With DFT (r2SCAN), we obtain for a disordered solid solution of Ba0.114Sr0.886O2 (space group I4/mmm) (remark: The cell didn't keep the structure that is given, since the atoms of one kind of site moved 0.15 Å together, so its values are those of a distorted form) a volume per atom of 14.7 Å³/atom.

With DFT (r2SCAN), we obtain for Ga2Rh2Y (space group I4/mmm) an energy width ΔE of the hyperbolic window of 0.00 eV and an absorptive part ε2 of the interband dielectric function averaged from 800 to 2500 nm of 24.

With vdW-DF3-opt1, we obtain for SiSSe (space group C2/m) (biaxially strained by -3% in the (001) plane) (remark: doubtful: it relaxed to a cell whose proportions differ from the given one's by over 8%) a volume per atom of 24.2 Å³/atom.

Calculations on Ru2Sc2Si2C (space group C2/m) with DFT (r2SCAN) yield an electric field gradient Vzz at Sc of -0.67 ×10²¹ V/m², an asymmetry parameter η of the Sc EFG tensor of 0.95, a magnitude of the Sc quadrupole coupling constant of 3.56 MHz, a highest zero-field quadrupole resonance frequency of the Sc nuclei of 0.690 MHz, an electric field gradient Vzz at Ru of 1.80 ×10²¹ V/m² and an asymmetry parameter η of the Ru EFG tensor of 0.90.

Calculations on PmO3H3 (space group P63/m) with DFT (r2SCAN) yield an electron effective mass m* of 0.61 mₑ.

Calculations on RhY6Sb2 (space group P-62m) with r2SCAN+rVV10 yield a net magnetization of 0.39 μB/atom.

Calculations on PdCs2Cl2F4 (space group I4/mmm) with DFT (r2SCAN) yield an electric field gradient Vzz at Cs of 7.27 ×10²¹ V/m², an asymmetry parameter η of the Cs EFG tensor of 0.00, a magnitude of the Cs quadrupole coupling constant of 0.603 MHz, a highest zero-field quadrupole resonance frequency of the Cs nuclei of 0.129 MHz, an electric field gradient Vzz at Cl of 26.8 ×10²¹ V/m² and an asymmetry parameter η of the Cl EFG tensor of 0.00.

With DFT (r2SCAN), we obtain for CuAuAl2O4 (space group P-6m2) a shear modulus μ of 82.2 GPa, an elastic modulus of 216 GPa, a Poisson coefficient of 0.31, a calculated density of 7.46 g/cm³, a bulk modulus of 187 GPa and an AU of 2.6.

With hybrid DFT (HSE06), we obtain for EuHBr (space group P4/nmm) a high-frequency relative permittivity of 4.28, a refractive index (RI) of 2.07, a birefringence Δn of 0.018, a normal-incidence reflectance below the band gap of 0.121 and an electronic polarizability of 7.76 Å³ per formula unit.

Calculations on MgAuZn2Se4 (space group I-42m) (+2.4% biaxial strain in the (001) plane, other dimensions held) with DFT (r2SCAN) (remark: without LO-TO splitting) yield a highest-frequency Γ mode without LO–TO splitting of 262 cm^-1.

With HSE06+D3, we obtain for alpha-AlTi3C2 a characteristic Debye temperature Θ of 864 K. Experimentally, it has a Debye temperature of 758 K (312 MAX phase, from elastic constants).

With r2SCAN+rVV10 with HSE06 band edges, we obtain for InP(110) on Sb2Se3(100) a band offset VBM(InP) − VBM(Sb2Se3) of 0.68 eV and a band offset CBM(InP) − CBM(Sb2Se3) of 0.72 eV.

With DFT (r2SCAN), we obtain for In6La5Ba (space group P2/m) a mean Bader atomic volume of barium of 28.4 Å3, a mean Bader atomic volume of lanthanum of 26.9 Å3 and a mean Bader atomic volume of indium of 36.4 Å3.

Calculations on Bi2IrCa8 (space group C2/m) with DFT (r2SCAN) yield a 3d-projected local density of states at the Fermi level per eV per calcium atom of 0.33, a 5d-projected local density of states at the Fermi level per eV per iridium atom of 0.14, a 6s-projected local density of states at the Fermi level per eV per bismuth atom of 0.008 and a 6p-projected local density of states at the Fermi level per eV per bismuth atom of 0.14.

Calculations on FeAs2O4 (space group P42/mbc) with r2SCAN+U yield an electric field gradient Vzz at Fe of 15.9 ×10²¹ V/m², an asymmetry parameter η of the Fe EFG tensor of 0.36, an electric field gradient Vzz at As of -28.2 ×10²¹ V/m², an asymmetry parameter η of the As EFG tensor of 0.17, a magnitude of the As quadrupole coupling constant of 212 MHz and a highest zero-field quadrupole resonance frequency of the As nuclei of 107 MHz.

With HSE06+D3(BJ), we obtain for SnS2 (space group P-6m2) a calculated minimum direct energy gap of 1.254 eV and a median of the optical transition energies of 5.949 eV. As measured, SnS2 (P-3m1) has a smallest direct gap of 2.88 eV (optical measurement).

Calculations on TlCs4Cl5 (space group I4) (-2.4% [100] uniaxial strain) with SevenNet-l3i5+D3(BJ) (machine-learned potential) yield a volume per atom of 39.7 Å³/atom.

Calculations on C10H10N6O (space group C2/c) with r2SCAN+rVV10 yield an E above hull of 241 meV per atom, an E_coh of 4.94 eV atom⁻¹ and a calculated density of 1.54 g/cm³.

With DFT (r2SCAN), we obtain for Zn3CaBa (space group Cmcm) a stiffness matrix element C11 of 33.9 GPa, a stiffness matrix element C12 of 25.2 GPa, a stiffness matrix element C13 of 27.2 GPa, a stiffness matrix element C22 of 41.8 GPa, a stiffness matrix element C23 of 34.2 GPa and a stiffness matrix element C33 of 47.7 GPa.

With DFT (r2SCAN), we obtain for AuNiSe4 (space group P2/m) a saturation magnetisation μ_0M_s of 0.091 T and a DOS spin polarization at EF of 79 %.

Calculations on H3PO4 (space group P21/c) with r2SCAN+rVV10 yield an electric field gradient Vzz at P of -1.79 ×10²¹ V/m² and an asymmetry parameter η of the P EFG tensor of 0.49.

With DFT (r2SCAN), we obtain for LaC2BrO6 (space group C2/c) a number of 4p electrons per bromine atom in filled states of 4.7, a VBM-referenced center of mass of the occupied Br 4p partial DOS of -1.02 eV, a number of 2p electrons per oxygen atom in filled states of 4.6 and a VBM-referenced center of mass of the occupied O 2p partial DOS of -3.02 eV.

With DFT (r2SCAN), we obtain for BaNiAuGa2 (space group P4/nmm) a real dielectric function ε1(633 nm) of -10 and an optical dielectric constant (imaginary part, 633 nm) of 15.

Calculations on Sn2AuTe (space group R3m) with r2SCAN+rVV10 yield a ρλ figure of merit along the worst transport axis of 14.2 ×10⁻¹⁶ Ω m².